First-principles data

r2SCAN predicts that BaMn2P2 in I4/mmm has a Mn spin moment of 3.71 μB. As measured, BaMn2P2 (I4/mmm) has an ordered moment of 4.2 μB (ThCr2Si2-type tetragonal, powder, for Mn, neutron diffraction).